{"formula": "pyrochlore Sn2Bi2O7", "sg": "No. 227", "xc": "GW (G0W0 from r2SCAN)", "calculated band-gap energy [eV]": 4.05, "expt.": "Sn2Bi2O7 (phase not stated): optical gap 2.79 eV (powder, direct-transition Tauc plot, UV-vis diffuse reflectance)"}
{"formula": "Ir2Mg5Sr", "sg": "No. 71", "xc": "r2SCAN", "imaginary part of the dielectric constant due to interband transitions at 0.5 eV": 52, "imaginary part of the dielectric constant due to interband transitions at 0.75 eV": 40, "imaginary part of the dielectric constant due to interband transitions at 1 eV": 31, "imaginary part of the dielectric constant due to interband transitions at 1.25 eV": 23, "imaginary part of the dielectric constant due to interband transitions at 1.5 eV": 20, "imaginary part of the dielectric constant due to interband transitions at 2 eV": 16}
{"formula": "cubic RbI (110)/cubic Lu2O3 (110) heterostructure", "xc": "r2SCAN+rVV10 with HSE06 band edges", "VBO (RbI relative to Lu2O3) [eV]": 0.110, "CBO (RbI relative to Lu2O3) [eV]": -1.00}
{"formula": "CdI2-type SiS2", "case": "at 300 K", "xc": "r2SCAN+rVV10", "phonon frequency below which 50% of the heat is carried for a grain size of 100 nm [cm^-1]": 158, "phonon frequency below which 90% of the heat is carried for a grain size of 100 nm [cm^-1]": 301}
{"formula": "rhombohedral TiBaO3", "case": "Ta dopant on a Ti site", "xc": "HSE06", "remark": "further charges may be stable", "FWHM at room temperature of the luminescence from hole capture by a centre of charge 0 [eV]": 0.63}
{"formula": "AuGdOS", "sg": "No. 17", "xc": "r2SCAN", "Néel temperature T_N [K]": 4.5, "mean-field ordering temperature [K]": 15, "θ_CW [K]": -25, "magnon bandwidth W [meV]": 1.2, "highest magnon speed [km/s]": 0.32}
{"formula": "InRb2I3", "sg": "No. 12", "xc": "r2SCAN+rVV10", "ΔE_f [eV per atom]": -1.28}
{"formula": "paraguanajuatite (Bi2Se3)", "xc": "HSE06", "calculated largest E_g near the Fermi energy [eV]": 0.828, "calculated energy gap between occupied and unoccupied states [eV]": 0.828, "expt.": "band gap 0.3 eV (quintuple-layer structure, ARPES)"}
{"formula": "FeSnP2O8", "sg": "No. 11", "case": "(001) facet, O termination above P, from the bulk band edges", "xc": "HSE06", "surface electron affinity [eV]": 6.52}
{"formula": "In0.6875Al0.1875Ga0.125As/AlAs0.75Sb0.25 on InP(001)", "xc": "HSE06 with spin–orbit coupling", "CBO (AlAs0.75Sb0.25 relative to In0.6875Al0.1875Ga0.125As) [eV]": 0.599, "VBO (In0.6875Al0.1875Ga0.125As relative to AlAs0.75Sb0.25) [eV]": 0.106, "calculated energy gap of In0.6875Al0.1875Ga0.125As [eV]": 0.794, "calculated energy gap of AlAs0.75Sb0.25 [eV]": 1.500}
{"formula": "GaIn2Cu3Se6", "sg": "No. 5", "case": "(11-2) facet", "xc": "r2SCAN", "surface formation energy [J m⁻²]": 0.44}
{"formula": "HfZrNi10", "sg": "Pmmm", "xc": "r2SCAN", "partial DOS of Hf 5d states at E_F per eV and Hf atom": 0.47, "partial DOS of Zr 4d states at E_F per eV and Zr atom": 0.56, "partial DOS of Ni 3d states at E_F per eV and Ni atom": 0.74}
{"formula": "CuV2O6", "sg": "P-1", "xc": "HSE06", "calculated band-gap energy [eV]": 3.32}
{"formula": "Ca5Bi3F", "sg": "I4/mcm", "xc": "HSE06", "calculated band-gap energy [eV]": 0.42}
{"formula": "Fe3RhIr3", "sg": "P63/m", "xc": "r2SCAN", "volume [Å3/atom]": 13.4}
{"formula": "TlRuBr6", "sg": "C2/m", "xc": "r2SCAN+rVV10", "hole DOS mass m_dh [m0]": 6.1, "N_v at room temperature [cm⁻³]": 3.8e+20, "splitting between the top valence band and the next same-spin band [eV]": 0.20}
{"formula": "Nb3C2", "sg": "No. 70", "xc": "r2SCAN", "incompressibility [GPa]": 236}
{"formula": "IrCa2O4", "sg": "No. 142", "xc": "r2SCAN", "g(E_F) [per eV per atom]": 0.31}
{"formula": "AgAcTeSe", "sg": "No. 166", "xc": "r2SCAN+rVV10", "calculated band-gap energy [eV]": 1.50}
{"formula": "HfZr2N4", "sg": "I-42d", "xc": "r2SCAN", "shear modulus of elasticity [GPa]": 113, "Young's modulus (Y) [GPa]": 285}
{"formula": "SrPd6Ge4", "sg": "P-6m2", "xc": "r2SCAN", "stiffness matrix element C11 [GPa]": 192, "stiffness matrix element C12 [GPa]": 111, "stiffness matrix element C13 [GPa]": 114, "stiffness matrix element C33 [GPa]": 161, "stiffness matrix element C44 [GPa]": 47.7}
{"formula": "Sn2Pd3Sc2", "sg": "No. 160", "xc": "HSE06", "calculated band-gap energy [eV]": 0.00}
{"formula": "MoGd2O6", "sg": "No. 121", "xc": "mBEEF", "net spin moment [Bohr magnetons per atom]": 1.56}
{"formula": "Ba3Nb2O7", "sg": "Cmmm", "xc": "r2SCAN+rVV10", "EFG V_zz (Nb) [×10²¹ V/m²]": -3.23, "EFG asymmetry parameter η at the Nb site": 0.82, "magnitude of the Nb quadrupole coupling constant [MHz]": 25.0, "highest Nb NQR frequency [MHz]": 3.93}